| Formula | Symmetry | Case | Functional | Remark | Result | lab value |
|---|---|---|---|---|---|---|
| AlIrO6Y | P-31c, trigonal | - | r2SCAN | - | largest sphere-integrated spin magnetisation 1.11 μ_B | - |
| Al5CuRe8 | P4mm, tetragonal | - | r2SCAN | - | bulk modulus K 250 GPa | - |
| IrMgO6Pr2 | P2_1/c, monoclinic | - | r2SCAN | - | electron DOS effective mass 3.7 m_0; effective DOS N_c (T = 300 K) 1.8e+20 cm⁻³; energy distance to the next-lowest conduction band with the same spin orientation 0.00 eV; energy distance to the bottom of the conduction band of opposite spin 2.68 eV; effective hole mass 3.8 m_0; m_dh* 3.7 m_0 | - |
| C10H4Cl2N2S | P-1 | at 6 GPa | HSE06+D3 | - | cell volume per atom 10.2 Å³/atom | C10H4Cl2N2S (P-1) at ambient pressure: volume = 13.25 Å³/atom (299 K, diffraction) |
| GeO8Ti3 | P-4m2, tetragonal | - | a calculation of effective masses (r2SCAN on HSE06's structure, without spin-orbit coupling) | - | DOS effective mass of electrons m_de 1.71 m_0; valence-band DOS effective mass 2.28 m_0; average hole effective mass 2.19 m_0; minimum energy separation to the next conduction band for states near the CBM 0.20 eV; electron effective mass in the lightest direction 0.53 m_0; absolute CBM offset between spin channels 0.00 eV | - |
| S2Se2Sn3 | C2/m, monoclinic | T/K = 600 | r2SCAN+rVV10 | - | lattice thermal conductivity along [010] 1.9 W/(m·K) | - |
| ordered Sr0.75Ba0.25S | P4/mmm, tetragonal | - | ωB97X | - | calculated minimum direct band gap 7.937 eV | - |
| Fe15Ge8O36 | P-1, triclinic | - | r2SCAN+U | - | cell volume per atom 11.2 Å³/atom | - |
| BaBi2Sb | P4/mmm, tetragonal | - | r2SCAN+rVV10 | - | 5p orbital population per Ba atom (occupied states) 6.0; occupied Ba 5p band centre relative to E_F -13.54 eV; 6s orbital population per Bi atom (occupied states) 1.9; occupied Bi 6s band centre relative to E_F -10.67 eV; 6p orbital population per Bi atom (occupied states) 3.4; occupied Bi 6p band centre relative to E_F -2.30 eV | - |
| CuC4H4O4·H2O | P-1, triclinic | - | r2SCAN+rVV10 | - | bulk modulus K 18 GPa | - |
| Y5Cu2Te | I4/mcm | - | r2SCAN | - | ε_1 at 633 nm -1.6; imaginary relative permittivity (2nk) at 633 nm 14 | - |
| SrCo3(P2O7)2 | P21/c | at 600 K | r2SCAN+U | - | ω at 50% κ_ph accumulation 60 cm-1; ω at 90% κ_ph accumulation 205 cm-1 | - |
| Ba2O6ReSm | Fm-3m, cubic | - | r2SCAN | - | V_zz at the Ba nucleus -0.06 ×10²¹ V/m²; asymmetry parameter of the electric field gradient at Ba 0.00; abs(C_Q) for Ba 0.370 MHz; highest nuclear quadrupole resonance frequency of barium 0.185 MHz; V_zz at the O nucleus 1.64 ×10²¹ V/m²; asymmetry parameter of the electric field gradient at O 0.12 | - |
| BiMg2O6P | Pnma, orthorhombic | Pb incorporated on the Bi sublattice | r2SCAN with HSE06 band edges | - | charge-state transition level (0/-) referenced to the VBM 1.72 eV; charge-state transition level (0/-) under the CBM 3.36 eV | - |
| Nb4Sb2Si | I4/mcm, tetragonal | - | r2SCAN | - | DOS at E_F 0.60 per eV per atom | - |
| ZrNiSi | Pnma | holes | r2SCAN with spin–orbit coupling | The undoped crystal's own electrons and holes change the coefficient by 10 μV/K or more up to 10²¹ per cm³ at 300 K, up to 10²¹ at 600 K and up to 10²¹ at 900 K, and the second set's often at heavier doping and lower temperature too. Those values, of which some even have their sign reversed, hang on the overlap, and on giving electrons and holes the same relaxation time. HSE06 gives these bands no gap | 600 K Seebeck coefficient when doped to 1e+18 carriers per cubic centimeter -54 μV K⁻¹; 600 K Seebeck coefficient when doped to 1e+19 carriers per cubic centimeter -53 μV K⁻¹; 600 K Seebeck coefficient when doped to 1e+20 carriers per cubic centimeter -47 μV K⁻¹; 600 K Seebeck coefficient when doped to 1e+21 carriers per cubic centimeter 16 μV K⁻¹ | - |